rock-salt sodium bromide (NaBr) [Fm-3m] | PET-OMAD-S (machine-learned potential) | average linear thermal expansion coefficient at 300 K: 40.63 ×10⁻⁶ K⁻¹ | mode-averaged Grüneisen parameter at T = 300 K: 1.656 | heat capacity at 300 K under constant pressure: 51.54 J/(mol K) | entropy (298.15 K): 86.72 J/(mol K); vs experimental value: linear thermal expansion coefficient = 41.7 10⁻⁶/K (NaCl structure, 283 K, dilatometer), Grüneisen parameter = 1.697 (rock salt, 298 K), heat capacity = 51.38 J/(mol K) (298 K), standard entropy = 86.82 J/(mol K) (B1, 298 K)
VZrCN [R-3m], on the lattice of VTiCN | PBEsol+DMFT | Sommerfeld coefficient: 3.972 mJ/(mol K²)
rhombohedral ordered Mo₁.₅W₁.₅Ge [R-3], 2/2 SL | PBEsol+DMFT | Sommerfeld coefficient: 3.968 mJ/(mol K²)
orthorhombic IrRhAu₄Zn₁₀ [Cmmm] | PBEsol+DMFT | Sommerfeld coefficient: 9.70 mJ/(mol K²)
NaLaCu2As2 [P-3m1] | r2SCAN meta-GGA | energy above the hull (EAH): 1 meV/atom | cohesive energy per atom: 3.89 eV/atom | D(E_F): 0.10 per eV per atom | bare electronic specific heat coefficient γ: 1.38 mJ/(mol K²) | ρ: 5.91 g/cm^3
monoclinic Y₂CoZn₃ [Cm] | r2SCAN meta-GGA | energy above the hull (EAH): 89 meV/atom | cohesive energy per atom: 3.18 eV/atom | D(E_F): 0.60 per eV per atom | bare electronic specific heat coefficient γ: 8.46 mJ/(mol K²) | ρ: 6.27 g/cm^3
tetragonal Zr₃Au₄ [I4/mmm] | r2SCAN meta-GGA | energy above the hull (EAH): 19 meV/atom | cohesive energy per atom: 5.02 eV/atom | D(E_F): 0.43 per eV per atom | bare electronic specific heat coefficient γ: 7.07 mJ/(mol K²) | ρ: 12.97 g/cm^3 | ΔE_f with SOC: -0.648 eV/atom
monoclinic CdSiAsP [Cc] | r2SCAN meta-GGA | S_vib(50 K): 15.6 J/(mol K) | S_vib(100 K): 41.2 J/(mol K) | S_vib(200 K): 86.0 J/(mol K) | S_vib(298 K): 118.8 J/(mol K) | S_vib(600 K): 184.0 J/(mol K) | S_vib(1000 K): 234.0 J/(mol K)
orthorhombic Mg₂NbIr₂ [Cmmm] | r2SCAN meta-GGA | energy above the hull (EAH): 66 meV/atom | cohesive energy per atom: 5.26 eV/atom | D(E_F): 0.53 per eV per atom | bare electronic specific heat coefficient γ: 6.30 mJ/(mol K²) | ρ: 9.92 g/cm^3 | ΔE_f with SOC: -0.430 eV/atom
cubic Y₃InN [Pm-3m] | PET-OMAD-S (machine-learned potential) | average linear thermal expansion coefficient at 300 K: 9.760 ×10⁻⁶ K⁻¹ | mode-averaged Grüneisen parameter at T = 300 K: 1.450 | heat capacity at 300 K under constant pressure: 116.10 J/(mol K) | entropy (298.15 K): 163.50 J/(mol K)
tetragonal ErRu₂Ge₂ [I4/mmm] | r2SCAN meta-GGA | S_vib(50 K): 20.0 J/(mol K) | S_vib(100 K): 59.0 J/(mol K) | S_vib(200 K): 124.0 J/(mol K) | S_vib(298 K): 168.5 J/(mol K) | S_vib(600 K): 252.5 J/(mol K) | S_vib(1000 K): 315.5 J/(mol K)
tetragonal Co₂Ag₂Cu [I4mm] | PBEsol+DMFT | Sommerfeld coefficient: 99.55 mJ/(mol K²)
tetragonal RuPt₅ [P4/mmm], (110)-oriented surface, film thickness 3.9 Å | PBEsol+DMFT | Sommerfeld coefficient: 21.168 mJ/(mol K²)
monoclinic Ba₅Zn₂(BO₃)₄F₂ [C2/c] | r2SCAN meta-GGA | S_vib(50 K): 62 J/(mol K) | S_vib(100 K): 192 J/(mol K) | S_vib(200 K): 415 J/(mol K) | S_vib(298 K): 582 J/(mol K) | S_vib(600 K): 935 J/(mol K) | S_vib(1000 K): 1228 J/(mol K)
tetragonal Th₂In [I4/mcm] | r2SCAN meta-GGA | energy above the hull (EAH): 8 meV/atom | cohesive energy per atom: 5.04 eV/atom | D(E_F): 0.81 per eV per atom | bare electronic specific heat coefficient γ: 5.76 mJ/(mol K²) | ρ: 10.39 g/cm^3 | ΔE_f with SOC: -0.291 eV/atom
WC-type niobium mononitride (NbN), +3% shear deformation between [11-20] and [1-100] | PBEsol+DMFT | Sommerfeld coefficient: 0.260 mJ/(mol K²); vs experimental value: unstrained NbN (phase not stated): Sommerfeld coefficient = 2.6 mJ/(mol K²) (low-temperature specific heat)
trigonal Pd₂AuSn₂ [P-3m1] | r2SCAN meta-GGA | energy above the hull (EAH): 35 meV/atom | cohesive energy per atom: 4.00 eV/atom | D(E_F): 0.26 per eV per atom | bare electronic specific heat coefficient γ: 3.10 mJ/(mol K²) | ρ: 10.87 g/cm^3 | ΔE_f with SOC: -0.359 eV/atom
La8Ir5Ag [I-4] | r2SCAN, harmonic, at constant volume | harmonic vibrational heat capacity at 298 K calculated with r2SCAN: 344 J/(mol K)
hexagonal La2O2S [P-3m1] | r2SCAN meta-GGA | V(300 K): 20.07 Å³/atom | mass density at 300 K: 5.66 g/cm^3 | static-lattice bulk modulus: 104 GPa | modulus of hydrostatic compression at a temperature of 0 K: 102 GPa | modulus of hydrostatic compression at a temperature of 300 K: 100 GPa | C_p(300 K): 112.0 J/(mol K); vs experimental value: volume = 19.70 Å³/atom (diffraction), density = 5.77 g/cm³
Co5Ni2 [C2/m] | PBEsol+DMFT | Sommerfeld coefficient: 109.55 mJ/(mol K²)
Mg6Ga5Bi [Cmmm] | r2SCAN meta-GGA | energy above the hull (EAH): 102 meV/atom | cohesive energy per atom: 2.33 eV/atom | D(E_F): 0.36 per eV per atom | bare electronic specific heat coefficient γ: 10.2 mJ/(mol K²) | ρ: 4.88 g/cm^3 | ΔE_f with SOC: -0.093 eV/atom
rhombohedral Fe₃SnGe [R-3m] | PBEsol+DMFT | Sommerfeld coefficient: 104.90 mJ/(mol K²)
cubic molybdenum dioxide (MoO2) [Fm-3m] | r2SCAN+U | constant-volume heat capacity (Cv, 50 K): 2.7 J/(mol K) | constant-volume heat capacity (Cv, 100 K): 14.1 J/(mol K) | constant-volume heat capacity (Cv, 200 K): 37.8 J/(mol K) | constant-volume heat capacity (Cv, 298 K): 52.5 J/(mol K) | constant-volume heat capacity (Cv, 600 K): 68.1 J/(mol K) | constant-volume heat capacity (Cv, 1000 K): 72.3 J/(mol K); vs experimental value: MoO2 (P21/c): heat capacity = 56 J/(mol K) (298 K)
cubic RhGaSn [F-43m] | r2SCAN meta-GGA | energy above the hull (EAH): 86 meV/atom | cohesive energy per atom: 4.26 eV/atom | D(E_F): 0.50 per eV per atom | bare electronic specific heat coefficient γ: 3.51 mJ/(mol K²) | ρ: 8.51 g/cm^3 | ΔE_f with SOC: -0.411 eV/atom
orthorhombic LiRuO₃ [Pnma], (100)-oriented surface, film thickness 10.3 Å | PBEsol+DMFT | Sommerfeld coefficient: 17.625 mJ/(mol K²)
monoclinic Ti₄Co₂In₅ [P2/m] | r2SCAN meta-GGA | energy above the hull (EAH): 15 meV/atom | cohesive energy per atom: 3.95 eV/atom | D(E_F): 0.40 per eV per atom | bare electronic specific heat coefficient γ: 10.2 mJ/(mol K²) | ρ: 7.43 g/cm^3
glassy Ge₀.₄₃Se₀.₃₂Sb₀.₂₅ | r2SCAN+rVV10 (remark: a learned potential made the glass) | S_vib at T = 300 K: 4.90 k_B per atom | energy of zero-point motion: 25.6 meV/atom
tetragonal MoRu₂Ni [P4/mmm] | PBEsol+DMFT | Sommerfeld coefficient: 7.656 mJ/(mol K²)
tetragonal Sr₂RuAgN [P4/mmm] | PBEsol+DMFT | Sommerfeld coefficient: 4.955 mJ/(mol K²)
monoclinic VMo₄ [C2/m] | r2SCAN meta-GGA | energy above the hull (EAH): 11 meV/atom | cohesive energy per atom: 5.52 eV/atom | D(E_F): 0.50 per eV per atom | bare electronic specific heat coefficient γ: 5.90 mJ/(mol K²) | ρ: 9.53 g/cm^3
monoclinic MoSbO₅ [Pc] | PET-MAD, harmonic, on a structure that the potential relaxed and DFT didn't | upper-to-lower edge frequency ratio of the lowest phonon band gap (machine-learning potential, 1 if no gap): 1 | zero-point energy from a machine-learned potential: 70.1 meV/atom | vibrational entropy at 298 K from a machine-learning potential: 135.1 J/(mol K)
orthorhombic SrMgAl [Imma] | r2SCAN meta-GGA | energy above the hull (EAH): 35 meV/atom | cohesive energy per atom: 2.54 eV/atom | D(E_F): 0.59 per eV per atom | bare electronic specific heat coefficient γ: 4.17 mJ/(mol K²) | ρ: 2.85 g/cm^3